Calculated properties

1. Bi2Se3 (No. 15): HSE06 hybrid DFT calculated band gap 0.79 eV [experiment: Bi2Se3 (tetradymite, R-3m): band gap 0.27 eV (298 K)]
2. GaAlO3 (Cm), -3% biaxial strain in the (001) plane: GW (G0W0@PBEsol) calculated band gap 5.35 eV [experiment: GaAlO3 (alloy, R-3c): band gap 6.45 eV (film, XPS energy-loss onset)]
3. Sn2CaSb2 (No. 164): rev-vdW-DF2 calculated band gap 0.00 eV
4. Ag2Ba (No. 191): r2SCAN meta-GGA calculated band gap 0.00 eV